A two-dimensional (2D) nanosheet of GeSeTe (#156) (4 ML) was studied in r²SCAN+D3(BJ), where its cleavage energy Ecl equals 0.36 J/m2.

Within DFT (r2SCAN), GaTa₅B₂ (#140) is found to have a lightness in the CIE L*a*b* color space of 75, a CIELAB a* of 0.00, a yellowness (b*) of 3 and a colour coordinate C* (CIELAB) of 3.

the NaRhO₂(0001) (R3̄m)/Ba₄As₂O(001) (I4/mmm) interface was studied in r²SCAN+rVV10, where its ideal work of separation equals 1.00 J/m2, its minimum interfacial distance equals 2.62 angstrom and its interface dipole potential step ΔV equals -0.66 eV.

Co₄HoB₄ (#137) was studied in DFT (r2SCAN), where its largest local spin moment inside an atomic sphere, neglecting 4f moments equals 0.63 μB and its ΔE (lowest non-altermagnetic order minus lowest altermagnetic order) equals -31 meV per magnetic atom.

Within DFT (PBEsol), Sn₃Pd (#64) (under biaxial strain of -0.5% in the (001) plane) is found to have a V/N of 22.2 Å3/atom. Measurements on unstrained Sn3Pd (Cmce) find a volume of 22.60 Å³/atom (diffraction).

I-4 ZnIn2Te4(100) on Pa-3 RuSe2(100) was studied in r²SCAN+rVV10 with HSE06 band edges, where its VBM of ZnIn₂Te₄ relative to RuSe₂ equals 0.499 eV and its CBM of ZnIn₂Te₄ relative to RuSe₂ equals 0.719 eV.

Antisite In on the Al sublattice in AlInTe₃ (#9) (optimal growth conditions for forming the defect) was studied in r²SCAN+rVV10 with HSE06 band edges, where its formation energy with the Fermi level at midgap equals 0.04 eV.

Within r²SCAN+U, FeMnSr₃O₇ (#107) is found to have a spontaneous magnetization of 0.32 T.

Within DFT (r2SCAN), Pt₇ScBa₂As₃ (#119) is found to have an abs(CQ) for Sc of 0.360 MHz and a frequency of the uppermost Sc NQR line of 0.077 MHz.

GaPtCoMn (#216) was studied in r²SCAN + SOC, where its orbital moment of Mn for a-axis magnetisation equals 0.024 μB, its orbital moment of Co for a-axis magnetisation equals 0.023 μB and its orbital moment of Pt for a-axis magnetisation equals 0.028 μB.

Within HSE06+D3(BJ), CdI2-type HfSe₂ (sheared by +1.2% between the [11̄00] and [112̄0] axes) is found to have a computed smallest direct gap of 2.148 eV. In the lab, unstrained HfSe2 (1T, P-3m1) shows a smallest direct gap of 2.02 eV (reflectivity).

Within DFT (PBEsol), Re₂MnO₈ (#164) (remark: not the ground state) is found to have a magnetic moment of 0.45 μB per atom.

Within r²SCAN+U, CaMnF6 (R-3) is found to have a V/N of 13.9 Å3/atom.

Within r²SCAN+rVV10, BaGdAgSeS2 (Cmcm) is found to have an EFG Vzz (Ag) of 3.91 ×10²¹ V/m², an asymmetry parameter of the electric field gradient at Ag of 0.85, an EFG Vzz (Ba) of 1.78 ×10²¹ V/m², an asymmetry parameter of the electric field gradient at Ba of 0.49, an abs(CQ) for Ba of 10.2 MHz and a frequency of the uppermost Ba NQR line of 5.28 MHz.

FeNaS₂ (#12) was studied in r²SCAN+rVV10, where its hull distance equals 45 meV atom⁻¹, its cohesive energy Ec equals 3.93 eV per atom and its mass per unit volume equals 2.71 g/cc.

Tb₃NS₃ (#62) was studied in r²SCAN+rVV10, where its electron density-of-states effective mass equals 0.61 m0, its hole density-of-states effective mass equals 1.48 m0, its minimum CB to CB+1 separation ΔE_min around the CBM equals 0.30 eV, its lightest principal electron mass equals 0.26 m0, its largest principal value of the conduction-band effective mass tensor equals 1.12 m0 and its abs(Ec↑ − Ec↓) equals 0.00 eV.

Within DFT (r2SCAN), Ti₄C₃ (#12) is found to have a nearest-neighbour bond length d(Ti–C) of 2.07 angstrom.

Within DFT (r2SCAN), FeRhPd2Pt2 (Pmc21) is found to have a nearest-neighbour bond length d(Fe–Pt) of 2.65 angstrom, a nearest-neighbour bond length d(Rh–Pt) of 2.69 angstrom, a nearest-neighbour bond length d(Pd–Pt) of 2.70 angstrom and a nearest-neighbour Pd–Pd distance of 2.73 angstrom.

Within DFT (r2SCAN), Be2SnGeAs4 (I-4) (at 600 K) is found to have a cutoff frequency for 50% of the phonon heat transport of 53 cm-1 and a cutoff frequency for 90% of the phonon heat transport of 126 cm-1.

NbCa₂N₃ (#15) (-3% biaxial strain parallel to (010), zero out-of-plane strain) was studied in B1WC, where its computed band gap equals 3.18 eV.

Within TM, ScPt2Cd (P4/mmm) is found to have a computed band gap of 0.00 eV.

Fe3Al2Si3O12 (Ia-3d) was studied in B3LYP, where its computed band gap equals 3.74 eV.

BiAsO₄ (#141) was studied in DFT (r2SCAN), where its EFG Vzz (Bi) equals -13.7 ×10²¹ V/m², its asymmetry parameter of the electric field gradient at Bi equals 0.00, its abs(CQ) for Bi equals 140 MHz, its frequency of the uppermost Bi NQR line equals 23.3 MHz, its EFG Vzz (As) equals -4.03 ×10²¹ V/m² and its asymmetry parameter of the electric field gradient at As equals 0.00.

Within r²SCAN+rVV10 with HSE06 band edges, CdBr₂(0001) (P6₃mc) [4H polytype]/Mg₂NF(001) (I4₁/amd) is found to have a VBM of CdBr₂ relative to Mg₂NF of -2.83 eV and a CBM of CdBr₂ relative to Mg₂NF of -2.62 eV.